First-principles data

Ga₃AlN₄ (P4̄3m), +2.4% (001) biaxial strain
functional: r2SCAN
remark: without LO-TO splitting
top zone-centre optical mode: 697 cm⁻¹

β-Al0.5In0.25Ga1.25O3/β-AlIn0.5Ga0.5O3 on β-AlIn0.5Ga0.5O3(010)
functional: a dielectric-dependent hybrid + SOC
remark: this method failed a lab check: barrier for holes
Ev(first layer) - Ev(second layer): 0.174 eV

La₃Ni₄Cu₂ (C2/m)
functional: r2SCAN
interband ε2 at 3 eV: 14
interband ε2 at 5 eV: 5.0

Ba₃Hf₂O₇ (I4/mmm)
functional: PBE0
theoretical minimum vertical gap between the valence and conduction bands: 6.03 eV
D_calc: 7.72 g/cm3
formation energy with respect to competing phases: -1 meV per atom

PbZn₄Te₅ (Imm2)
functional: r2SCAN
remark: without LO-TO splitting
top zone-centre optical mode: 184 cm⁻¹

IrPTe (P2₁3), temperature: 600 K
functional: r2SCAN
median MFP of heat-carrying phonons: 82 nm
median group velocity of heat-carrying phonons: 2.6 km/s
median relaxation time of heat-carrying phonons: 35 ps

BeZnSi₂P₄ (I4̄), conduction-band electrons
functional: HSE06 + SOC
maximum PF/τ at 300 K: 12 ×10¹⁰ W/(m K² s)
maximum PF/τ at 600 K: 33 ×10¹⁰ W/(m K² s)
maximum PF/τ at 900 K: 60 ×10¹⁰ W/(m K² s)

Lu₂Be₁₇ (R3̄m)
functional: r2SCAN
G: 132 GPa
elastic modulus: 285 GPa

chalcopyrite zinc tin nitride
functional: SevenNet-l3i5+D3(BJ) (machine-learned potential)
lowest zone-centre optic mode frequency (negative when imaginary): 134.9 cm⁻¹

SrPt2Sb2 (P4/nmm)
functional: r2SCAN
bare Drude plasma energy: 4.22 eV
smallest principal Drude plasma energy ħω_p: 2.83 eV
LSPR quality factor −ε′/ε″ (λ = 633 nm): 0.25
solar absorptance at zero transmittance: 42 %
VLT (10 nm film): 38 %
average interband ε₂ between 800 and 2500 nm: 29

K₃FeO₃ (111̄) surface (C2/m), terminated by K over K₂O
functional: r2SCAN+U
surface energy γ: 0.38 J/m^2

Cu₂ScGaO₄ (P3̄m1), F-for-O substitution (F_O), 2d (1/3, 2/3, z) with z = 0.09
functional: r2SCAN with HSE06 band edges
(+/0) charge transition level above the VBM: 2.46 eV
(+/0) charge transition level below the CBM: 0.06 eV

Ni3Pt (P4/mmm)
functional: r2SCAN + SOC
magnetocrystalline anisotropy constant: 2.34 MJ/m³
magnetic anisotropy ΔE: 0.23 meV per magnetic atom
magnetocrystalline anisotropy field μ₀H_A: 9.1 T
magnetic hardness parameter √(K/(μ₀M_s²)): 2.64
upper bound on (BH)_max: 84 kJ/m³
spin magnetisation: 0.65 T
measured: Ni0.75Pt0.25 (alloy): saturation moment per atom 0.44 μB

TiV2C2 (R-3m)
functional: r2SCAN
atomic volume: 10.6 Å³ per atom

Ca₂PtSi₃ (Fmmm)
functional: r2SCAN
lightness (L*): 69
a* value: -3
CIELAB b*: 0.00
chroma C*: 3

V6FeIn (Pm-3)
functional: r2SCAN
T_MFA: 449 K
Curie-Weiss temperature θCW: -827 K
bandwidth of the spin-wave dispersion: 195 meV

MgSnTeO₆ (P321), temperature: 600 K
functional: r2SCAN
3rd-order/2nd-order force ratio in percent for thermal displacements with classical statistics: 18
percentage contribution of four-phonon processes to the scattering of heat-carrying phonons: 6
coherence contribution to lattice thermal conductivity in percent: 14

La2Ti2O5S2 (I4/mmm)
functional: r2SCAN
remark: has imaginary modes; without LO-TO splitting
top zone-centre optical mode: 886 cm⁻¹

V2Mn3Al3 (Immm)
functional: r2SCAN
magnetic moment per atom: 0.00 Bohr magnetons per atom

MgPd (P4/mmm)
functional: r2SCAN
atomic volume: 15.7 Å³ per atom
measured: MgPd (Pm-3m): volume 15.78 Å³/atom (diffraction)

Ca₁₁Al₁₄O₃₂ (C2), Sm-for-Ca substitution (Sm_Ca), Wyckoff site 4c, atomic coordinates 0.13, 0.36, 0.39
functional: r2SCAN with HSE06 band edges
remark: 4f levels left out
(+/0) charge transition level above the VBM: 4.89 eV
(+/0) charge transition level below the CBM: 0.00 eV

Ba₅V₃O₁₂F (P6₃/m)
functional: r2SCAN
avg. Bader charge (Ba): 1.65 e
avg. Bader charge (V): 2.22 e
avg. Bader charge (O): -1.17 e
avg. Bader charge (F): -0.86 e

scheelite-type silver(I) perrhenate
functional: r2SCAN
second-order elastic constant C16: 0.7 GPa

hexagonal YSi₂(101̄1)/foordite SnNb₂O₆(100)
functional: r2SCAN+rVV10
remark: this method failed a lab check: work of separation
interfacial work of separation: 0.39 J/m^2